rhombohedral ScIn₂Se₄ [R3̄m] by rev-vdW-DF2 => density 5.06 g/cm3, E_hull (compound itself excluded from the hull) 91 meV/atom, density of states at the Fermi level 0.56 per eV per atom
triclinic BaCa₃Si₁₀O₆N₁₂ [P1], electrons as charge carriers by r²SCAN+SOC => thermopower S with 1e+18 carriers/cm³ at 300 K -503 uV/K, thermopower S with 1e+19 carriers/cm³ at 300 K -307 uV/K, thermopower S with 1e+20 carriers/cm³ at 300 K -126 uV/K, thermopower S with 1e+21 carriers/cm³ at 300 K -17 uV/K
rhombohedral perovskite PrNiO₃ by DFT-HSE06 (remark: 4f levels left out) => calculated energy gap for one spin direction 3.86 eV
triclinic Na₄PuO₄(OH)₃·2H₂O [P1̄] by r²SCAN+U => mean Na Bader volume 8.5 Å³, mean Pu Bader volume 13.4 Å³, mean O Bader volume 18.2 Å³, mean H Bader volume 2.0 Å³
monoclinic Ba₂Mg₂AgAu₃Zn₂ [C2] by MACE-MPA-0 (machine-learned potential) => GH 13.20 GPa, aggregate Young's modulus Y (VRH) 35.93 GPa, ν_VRH 0.361, longitudinal acoustic velocity (polycrystalline average) 2.792 km s⁻¹, polycrystalline shear wave velocity 1.302 km s⁻¹, elastic Debye temperature θD 150.1 K
LaPtSi [I41md] by HSE12 => lowest optical phonon frequency at Γ (imaginary shown as negative) 65.87 cm^-1
Sr(001) on BaO-ended BaZrO3(001) (cubic perovskite structure) by r²SCAN+rVV10 => interfacial separation 2.48 Å
Cd4SnO5 [I4] by DFT-PBEsol => conduction-band effective mass 0.65 m_0
monoclinic CuPuCl₆ [C2/m] by r²SCAN+rVV10 shifted to the HSE06 gap => calculated absorption onset energy minus bandgap 0.45 eV, direct absorption onset at α = 10 μm⁻¹ 3.03 eV, α_direct at λ = 589 nm 0.00 per μm, theoretical maximum power conversion efficiency of a 0.5 μm thick solar cell from direct absorption 5.7 %
monoclinic LaMgCu [C2/m] by DFT-r2SCAN => orbital-resolved DOS at EF for La 5d (eV⁻¹ per La atom) 1.42, orbital-resolved DOS at EF for La 4f (eV⁻¹ per La atom) 0.11, orbital-resolved DOS at EF for Cu 3d (eV⁻¹ per Cu atom) 0.077
Cs2PdC2 [P-3m1], holes by HSE06+SOC => thermopower S with 1e+18 carriers/cm³ at 600 K 754 uV/K, thermopower S with 1e+19 carriers/cm³ at 600 K 555 uV/K, thermopower S with 1e+20 carriers/cm³ at 600 K 357 uV/K, thermopower S with 1e+21 carriers/cm³ at 600 K 163 uV/K
SnSeTe [P21/m] by HSE06+D3(BJ) => calculated band gap 0.0 eV
orthorhombic ScNiZn₄ [Pmma] by DFT-r2SCAN => Vzz(Sc) -1.95 ×10²¹ V/m², EFG asymmetry (Sc) 0.81, size of the Sc NMR quadrupolar coupling CQ 10.4 MHz, highest Sc NQR frequency 2.07 MHz, Vzz(Ni) 3.77 ×10²¹ V/m², EFG asymmetry (Ni) 0.05
trigonal Au₂CrO₂ [P3̄m1], under biaxial strain of -0.5% in the (0001) plane by WC (remark: doubtful) => average DOS within approximately ±0.2 eV of the Fermi level 0.486 states/eV per atom
cubic Ho₁₀Mn₁₃C₁₈ [I4̄3m] by DFT-r2SCAN (remark: 4f moments left out) => normalized volume derivative of the magnetic moment, (V/M)(dM/dV) 2.65, bulk modulus B 146 GPa
orthorhombic Ca₂AuGe₂Si [Fmmm] by DFT-r2SCAN => worst-axis resistivity scaling figure of merit ρ0 × λ 102 ×10⁻¹⁶ Ω m²
SrLa2YRu [P4/mmm] by DFT-r2SCAN => unscreened plasma frequency 2.82 eV, square root of the mean-square Fermi velocity 3.54 ×10⁵ m/s, bulk resistivity × electron mean free path 22.8 ×10⁻¹⁶ Ω m², minimum plasma frequency 2.49 eV, maximum plasma frequency 2.97 eV, resistivity–mean free path product along the best axis 21.1 ×10⁻¹⁶ Ω m²
triclinic Mg₂MnNbO₆ [P1] by r²SCAN+U => paramagnetic Curie–Weiss temperature 10 K
orthorhombic BaCaCuGe₃ [Fmmm] by DFT-r2SCAN => density of states at the Fermi energy 0.19 per eV per atom
tetragonal Co₂ZrGe₂ [I4/mmm] by rSCAN => average DOS within approximately ±0.4 eV of the Fermi level 0.621 states/eV per atom
YSc3S6 [P21/m] by DFT-r2SCAN => B/G 2.00, P-wave velocity VP 6.35 km s⁻¹, transverse sound velocity 3.48 km s⁻¹, vm 3.88 km s⁻¹, θD 423 K, minimum lattice thermal conductivity 0.99 W/(m·K)
rhombohedral BiMnO₃ [R3] by DFT-HSE06 (remark: not the ground state) => largest atomic spin magnetic moment 4.460 μB; vs measured: BiMnO3 (monoclinic perovskite, C2): ordered moment 3.2 μB (for Mn, 20 K, neutron powder diffraction)
monoclinic NH₄VO(PO₄)·H₂O [P2₁] by r²SCAN+U+rVV10 => mean N Bader volume 15.5 Å³, mean H Bader volume 2.2 Å³, mean V Bader volume 7.5 Å³, mean P Bader volume 2.8 Å³, mean O Bader volume 15.9 Å³
GaAl3N4 [R3m] by DFT-r2SCAN => lowest optical phonon frequency at Γ (imaginary shown as negative) 131.5 cm^-1, average κL at 300 K 132.7 W/(m·K), κ_lat ⊥ c at 300 K 168.6 W/(m·K), lattice thermal conductivity (κxx + κyy + κzz)/3 at 300 K with one isotope per element 138.7 W/(m·K)
monoclinic BaTmFe₄O₇ [P2₁] by DFT-HSE06 (remark: 4f moments left out) => magnitude of the largest Fe magnetic moment within atomic spheres 3.75 μB, magnitude of the largest O magnetic moment within atomic spheres 0.20 μB
trigonal WMo₂ [P3̄m1] by DFT-r2SCAN => orbital-resolved DOS at EF for W 5d (eV⁻¹ per W atom) 0.39, orbital-resolved DOS at EF for Mo 4d (eV⁻¹ per Mo atom) 0.44
WMo7 [Cmmm] by r²SCAN+D3(BJ)-ATM => average DOS within approximately ±0.2 eV of the Fermi level 0.484 states/eV per atom
Sc12Ni6Zn [Im-3] by DFT-r2SCAN => volume 19 Å3/atom
cubic PtCo₃ [Pm3̄m], lattice parameters set to PtCu₃ values by DFT-PBEsol => average DOS within approximately ±0.2 eV of the Fermi level 1.237 states/eV per atom, mean Fermi velocity ⟨vF⟩ 3.181 10⁵ m/s, spin polarization near the Fermi level -71.55 %, largest atomic spin magnetic moment 1.792 μB
tetragonal Cu₂Se [P4₃2₁2] by PBEsol+U => volume 16 Å3/atom; vs measured: Cu2Se (F-43m): volume 16.60 Å³/atom (diffraction)
Rh2HfGa [I4/mmm] by DFT-r2SCAN => bulk modulus B 206 GPa
monoclinic FeTaTe₂ [P2₁/c] by r²SCAN+rVV10 => local magnetic moment on Fe 2.37 μB, local magnetic moment on Ta -0.23 μB